Measured properties

formula, source, volume of the conventional unit cell [Å³]
"LiNbO2 (hexagonal, P63/mmc, 8 atoms per cell, X-ray powder diffraction)", experimental, 76
"Gd2Ti2O7 (cubic pyrochlore, Fd-3m, Z = 8, powder X-ray diffraction)", experimental, 1060
"Sr3GaN3 (hexagonal, P63/m, Z = 2, 235 K)", experimental, 270
"H7C5Br2N2ClO (P21/c, Z = 4, 293 K, diffraction)", experimental, 950
"C12H16Cl2CuN4O2 (P-1, 37 atoms per cell, 123 K, diffraction)", experimental, 372
"MgB2 (P6/mmm, 3 atoms per cell, polycrystal, 298 K, sintered 660 C 12 h then 1100 C 0.5 h, XRD Rietveld refinement)", experimental, 29
"Mg3As2 (Mn2O3 type, Ia-3, 80 atoms per cell)", experimental, 1880
"Cs2PoBr6 (Fm-3m, Z = 4, diffraction)", experimental, 1330
"HgF2 (Fm-3m, Z = 4, diffraction)", experimental, 170
"Lu2Si5Ru3 (P4/mnc, Z = 4, diffraction)", experimental, 628
"SrCuO2 (orthorhombic, zigzag Cu-O chains, Cmcm, Z = 4, powder X-ray diffraction)", experimental, 228
"CrTe2 (P-3m1, 3 atoms per cell, powder X-ray diffraction)", experimental, 76
"TaS2 (octahedral coordination, P-3m1, 3 atoms per cell)", experimental, 58
"FeSi2 (Cmce, 48 atoms per cell, diffraction)", experimental, 602
"Tm2In (P63/mmc, 6 atoms per cell, powder)", experimental, 160
"LuPdSb (F-43m, Z = 4, polycrystal, powder X-ray diffraction)", experimental, 269